First-principles data

Q: What does DFT-r2SCAN give for Sb4Te3 (R-3m) (-4.5% uniaxial strain along [11-20])?
A: The E(ε) − E(0) is 11.00 meV atom⁻¹ and the uniaxial normal stress (compression negative) is -2.418 GPa.

Q: What does DFT-HSE06 give for GeMgS2 (P6_3mc)?
A: The computed minimum direct band gap is 2.864 eV.

Task: estimate the DFT-PBEsol result for ordered Sc2S2Te0.5Se0.5 (C2/m).
Answer: V/N 23.1 Å³ per atom

Task: estimate the DFT-r2SCAN result for the (100) surface of Pd3As (I-4) (ending in Pd over As).
Answer: work function 4.76 eV

Q: What does DFT-r2SCAN give for LuP3O9 (Cc)?
A: The P–O nearest-neighbor distance is 1.48 angstrom and the Lu–O nearest-neighbor distance is 2.18 angstrom.

Task: estimate the DFT-r2SCAN result for In2Sr (Imma).
Answer: shortest In–In bond length 2.94 angstrom and Sr–In nearest-neighbor distance 3.46 angstrom

Task: estimate the DFT-r2SCAN result for the (100) surface of Mn3Co4Ge (I4/mmm).
Answer: work function 4.45 eV

Q: What does DFT-r2SCAN give for the (110) Cu2GeSe3 surface (Cc) (top layer Se, then Cu and Se)?
A: The work function is 5.46 eV.

Q: What does DFT-r2SCAN give for BiScO4 (Cmmm)?
A: The lattice vibrational free energy at 50 K is 64 meV atom⁻¹, the lattice vibrational free energy at 100 K is 63 meV atom⁻¹, the lattice vibrational free energy at 200 K is 54 meV atom⁻¹, the lattice vibrational free energy at 298 K is 37 meV atom⁻¹, the lattice vibrational free energy at 600 K is -50 meV atom⁻¹ and the lattice vibrational free energy at 1000 K is -221 meV atom⁻¹.

Task: estimate the DFT-HSE06 result for B vacancy in B4C (Cm) (site 2a at 0.69 0 0.81) (remark: further charges may be stable).
Answer: (1+/0) defect level above the top of the valence band 0.57 eV, (1+/0) defect level below the bottom of the conduction band 3.22 eV, (0/1−) defect level above the top of the valence band 1.15 eV and (0/1−) defect level below the bottom of the conduction band 2.64 eV

Q: What does DFT-PBEsol give for ordered MgCd2Al0.5Ga0.5 (Amm2) (1 + 1 superlattice)?
A: The ΔH_f is -0.02 eV/atom.

Q: What does DFT-r2SCAN give for HfPd2Sc (Fm-3m)?
A: The imaginary part of the interband dielectric function at 0.5 eV is 22, the imaginary part of the interband dielectric function at 0.75 eV is 14, the imaginary part of the interband dielectric function at 1 eV is 11, the imaginary part of the interband dielectric function at 1.25 eV is 12, the imaginary part of the interband dielectric function at 1.5 eV is 8.7 and the imaginary part of the interband dielectric function at 2 eV is 6.0.

Q: What does DFT-r2SCAN give for Cr2Se4Ti (C2/m)?
A: The ρ_calc is 5.46 g/cm^3, the energy above the convex hull of competing phases is -3 meV atom⁻¹, the cohesion energy is 4.12 eV/atom and the density of states at the Fermi level is 0.11 per eV per atom.

Q: What does r2SCAN+rVV10 give for ordered Sr3BiAs0.5P0.5 (P2_1/c)?
A: The B_0 is 34 GPa.

Q: What does r2SCAN+rVV10 give for the (10-10) GaSeSi2 surface (P-3m1)?
A: The surface energy γ is 1.29 J/m².

Q: What does DFT-HSE06 give for the (010) Cl7KMo2O2 surface (C2/c) (top layer KCl3, then 2 Cl and O2Cl2, from the bulk band edges)?
A: The surface electron affinity χ is 4.44 eV.

Q: What does DFT-PBEsol give for ordered Ga0.5Al0.5P (P3m1) (+1.2% shear strain between [1-100] and [0001])?
A: The minimum optical phonon frequency ω_min at the Γ point (imaginary modes negative) is 86.34 cm⁻¹, the orientation-averaged phonon thermal conductivity at 300 K is 48.83 W/(m·K), the κ_L (⊥ c, 300 K) is 52.60 W/(m·K), the c-axis component of the lattice thermal conductivity tensor at 300 K is 41.28 W/(m·K) and the average κ_L at 300 K (isotopically pure) is 49.90 W/(m·K).

Q: What does r2SCAN with HSE06 band edges give for a substitutional Mg impurity at the Ga site (Mg_Ga) in AgCuGa2O4 (P-6m2) (in the growth that favours it most) (remark: further charges may be stable)?
A: The defect formation energy of the -1 charge state for E_F at the valence band edge is 1.09 eV.

Q: What does DFT-r2SCAN give for CoIr4Pt3Sr8 (R3m)?
A: The ΔH_f is -0.47 eV/atom.

Task: estimate the r2SCAN with HSE06 band edges result for the H interstitial (H_i) in BBa2BrO3 (P-3m1) (in the growth that favours it most).
Answer: defect formation energy of the +1 charge state for E_F at the valence band edge -1.06 eV, defect formation energy of the 0 charge state for E_F at the valence band edge 2.88 eV and defect formation energy of the -1 charge state for E_F at the valence band edge 5.01 eV

Q: What does r2SCAN with HSE06 band edges give for a substitutional N impurity at the S site (N_S) in monoclinic NaS2Sb (C2/c)?
A: The (0/1−) defect level above the top of the valence band is 0.02 eV and the (0/1−) defect level below the bottom of the conduction band is 1.56 eV.

Q: What does r2SCAN + SOC give for Zn3Ta2O8 (C2/c)?
A: The r²SCAN energy gap with spin-orbit interaction is 4.25 eV.
When Zn3Ta2O8 (C2/c) is measured, the band gap is 4.5 eV (powder, UV-Vis diffuse reflectance).

Q: What does r2SCAN+rVV10 give for C2O4Tl2 (P2_1/c)?
A: The C–O nearest-neighbor distance is 1.26 angstrom and the Tl–O nearest-neighbor distance is 2.67 angstrom.

Task: estimate the r2SCAN+U result for orthorhombic As2Ni3O8.
Answer: ρ_calc 5.52 g/cm^3 and energy above the convex hull of competing phases -25 meV atom⁻¹
When As2Ni3O8 (xanthiosite, P21/c) is measured, the density is 5.388 g/cm³ (calculated from X-ray cell).

Q: What does SevenNet-l3i5 (machine-learned potential) give for CrCu3 (Pm-3m) (remark: not the ground state)?
A: The G_Hill is 37.05 GPa, the polycrystalline Young's modulus (Hill) is 101.0 GPa, the stiffness matrix element C11 is 148.8 GPa, the stiffness matrix element C12 is 110.0 GPa, the stiffness matrix element C44 is 56.98 GPa and the Poisson's ratio (Voigt–Reuss–Hill average) is 0.363.

Task: estimate the DFT-r2SCAN result for B6IrMg2 (Pbam).
Answer: mean atoms-in-molecules (AIM) basin volume for Mg 5.0 Å^3, mean atoms-in-molecules (AIM) basin volume for Ir 17.1 Å^3 and mean atoms-in-molecules (AIM) basin volume for B 9.6 Å^3

Q: What does G₀W₀@r2SCAN give for SrIn2O4 (Pnma)?
A: The computed smallest vertical QP gap minus fundamental QP gap (G₀W₀ without e–h interaction) is 0.05 eV.

Task: estimate the r2SCAN+rVV10 result for a ScGe2 (021)/Sn2S3 (101) stack (remark: this method failed a lab check: work of separation).
Answer: ideal work of separation 0.43 J/m²

Task: estimate the DFT-r2SCAN result for GaGe2PdSr (I-4m2).
Answer: electronic density of states at the Fermi level N(E_F) 0.27 per eV per atom

Q: What does DFT-PBEsol give for NiZnGaAl (F-43m)?
A: The minimum optical phonon frequency ω_min at the Γ point (imaginary modes negative) is 77.07 cm⁻¹.

Task: estimate the DFT-PBEsol result for Ag3Nb (Fm-3m).
Answer: V/N 16.8 Å³ per atom

Task: estimate the AM05 result for wurtzite GaN.
Answer: computed minimum direct band gap 1.96 eV
When it is measured, the band gap is 3.4 eV (hexagonal).